Mo₃VS₈ (space group Imm2, No. 44) by GFN1-xTB (tight binding) => near-Fermi-level density of states (DOS, window half-width ≈ 0.4 eV) 0.412 states/eV per atom
HgAs2O6 (space group P-31m) by HSE06 => volume 11.4 A^3/atom; vs measured: volume 11.28 Å³/atom (293 K, diffraction)
LaTe2 (space group P4/nmm) by PBE => volume 32.3 A^3/atom; vs measured: volume 31.74 Å³/atom (diffraction)
indium mononitride, +3% equibiaxial strain in (0001) by GFN1-xTB (tight binding) => volume 18.0 A^3/atom; vs measured: unstrained InN (P63mc): volume 15.39 Å³/atom (diffraction)